Simulation summary

- BaMn(PO$_4$)$_2$ [C2/m]: DFT-HSE06 sizes of the largest moments within atomic spheres (Mn) 2.56 μB
- half-Heusler ScNiSb [F-43m], As on Sb's site, in the growth that favours it most: r2SCAN with HSE06 band edges formation energy with Fermi level at valence band top (charge 0) 0.22 eV
- LaRh$_2$SnAs [P4/nmm]: DFT-HSE06 calculated band gap with spin-orbit coupling 0.00 eV
- Mg2ScCr3Se8 [R-3m], at 600 K: DFT-r2SCAN cubic forces at classical thermal displacements percent of harmonic 25, four phonon percent of heat carrying phonons scattering 12, tunnelling percent of conductivity 5
- CoNi [P4/nmm]: DFT-r2SCAN shear modulus 109 GPa, Young's modulus 282 GPa [expt.: CoNi (fcc, Fm-3m): shear modulus = 69.6 GPa, Young's modulus = 183.4 GPa (tensile test)]
- Co$_2$Ni$_5$Pd [Pbam]: DFT-HSE06 calculated band gap 0.00 eV
- Mg$_2$GeSe$_4$ [Fd$\bar{3}$m], +1.5% biaxial strain parallel to (001): LC-ωPBE calculated smallest direct gap 5.055 eV, energy relative to the unstrained cell 3.023 meV/atom [expt.: unstrained Mg2GeSe4 (orthorhombic, Pnma): band gap = 2.02 eV (single crystal)]
- MnCo$_3$Ga$_4$ [P4/mmm]: DFT-r2SCAN shear modulus 72 GPa, Young's modulus 186 GPa
- HgGa$_4$As$_4$Se [R3m]: r2SCAN+rVV10 net magnetic moment 0.00 μB per atom
- Fm-3m CaF2(111) on F-43m BAs(110): r2SCAN+rVV10 with HSE06 band edges valence offset (film less substrate) -5.67 eV, conduction offset (film less substrate) 2.07 eV
- silver periodate [I4$_1$/a], hole carriers: r2SCAN + SOC (remark: The undoped crystal's own electrons and holes change the coefficient by 10 μV/K or more up to 10¹⁸ per cm³ at 300 K, up to 10²⁰ at 600 K and up to 10²¹ at 900 K, and the second set's often at heavier doping and lower temperature too. Those values, of which some even have their sign reversed, hang on the gap, and on giving electrons and holes the same relaxation time. r2SCAN usually makes a gap too narrow. HSE06 gives these bands a gap of 1.62 eV; The holes are so heavy that they may hop rather than move in bands, which the calculation assumes) Seebeck coefficient at 900 K (doping 1e+18 per cm³) -216 μV/K, Seebeck coefficient at 900 K (doping 1e+19 per cm³) -219 μV/K, Seebeck coefficient at 900 K (doping 1e+20 per cm³) -113 μV/K, Seebeck coefficient at 900 K (doping 1e+21 per cm³) 231 μV/K
- MgSiO3 [Pbca]: DFT-HSE06 electronic permittivity 2.69, refractive index 1.64, birefringence 0.008, reflectance below the gap 0.059, electronic polarisability 4.47 Å³ per formula unit [expt.: electronic permittivity = 2.66 (along c, 60 K, polarised infrared reflectance), refractive index = 1.659 (enstatite, at 589 nm, mean index), size of the birefringence = 0.009 (enstatite, single crystal, at 589 nm, natural mineral, gamma minus alpha)]
- Mg$_3$MnNi$_2$ [Fd$\bar{3}$m]: DFT-r2SCAN states at the Fermi level per eV per atom of its element (Mn 3d) 0.47, states at the Fermi level per eV per atom of its element (Ni 3d) 0.62
- Fe4ZnAl [Cmcm]: r2SCAN + SOC magnetic anisotropy constant 0.39 MJ/m³, magnetic anisotropy energy 0.045 meV per magnetic atom, magnetic anisotropy field 0.61 T, magnetic hardness parameter 0.44, bound on the energy product 474 kJ/m³, spin magnetisation 1.58 T
- Ba$_2$Sr$_6$MnTi$_7$O$_{22}$ [Cmm2]: r2SCAN+U field gradient Vzz (Ba) 8.14 ×10²¹ V/m², field gradient's asymmetry (Ba) 0.00, quadrupole coupling size (Ba) 46.4 MHz, highest NQR line (Ba) 23.2 MHz, field gradient Vzz (Mn) 14.9 ×10²¹ V/m², field gradient's asymmetry (Mn) 0.05
- Y2Ni3 [Cmce]: PET-OMat-S (machine-learned potential) formation energy -0.42 eV per atom